First-principles data

BiTeF (space group P63mc), -1% biaxial strain in the (0001) plane | DFT (PBEsol) | mean atomic volume 27 A^3/atom
Nb3Pd (space group P4/mmm) | DFT (r2SCAN) | mean atomic volume 17 A^3/atom
orthorhombic Pb3O4 (space group Pbam, No. 55), at 3 GPa | DFT (r2SCAN) | mean atomic volume 16 A^3/atom; vs measured: Pb3O4 (P42/mbc) at ambient pressure: volume 18.20 Å³/atom (293 K, diffraction)
Na2Ba3(CN2)4 (space group P21/c) | r²SCAN+rVV10 | mean atomic volume 15 A^3/atom
UZr2O6 (space group C2/m) | DFT (r2SCAN) | mean atomic volume 14 A^3/atom
orthorhombic CuPbO2 (space group Cmmm, No. 65) | hybrid DFT (HSE06) | mean atomic volume 14 A^3/atom
Cs3Rb2PuO6 (space group C2/m) | r²SCAN+U | mean atomic volume 22 A^3/atom
orthorhombic Sn3Mg5Sr (space group Cmcm, No. 63) | DFT (r2SCAN) | mean atomic volume 27 A^3/atom
orthorhombic Rh4YSi2 (space group Pnma, No. 62) | DFT (r2SCAN) | mean atomic volume 15 A^3/atom
Tl4Ce3PuSe8 (space group R-3m) | r²SCAN+rVV10 | mean atomic volume 31 A^3/atom
orthorhombic BeSe2 (space group Pnnm, No. 58), at 6 GPa | SCAN | mean atomic volume 17 A^3/atom
C15 Zn2Zr (space group Fd-3m, No. 227) | RPBE | mean atomic volume 17 A^3/atom; vs measured: volume 16.86 Å³/atom (diffraction)
cubic BiPtMg (space group F-43m, No. 216) | DFT (LDA) | mean atomic volume 22 A^3/atom
rock salt BaO (space group Fm-3m, No. 225) | hybrid DFT (HSE06) | mean atomic volume 21 A^3/atom
D024 ZrPd3 (space group P63/mmc) | DFT (r2SCAN) | mean atomic volume 16 A^3/atom; vs measured: volume 15.74 Å³/atom (diffraction)
Li2PuSnBr8 (space group P-1) | r²SCAN+rVV10 | mean atomic volume 31 A^3/atom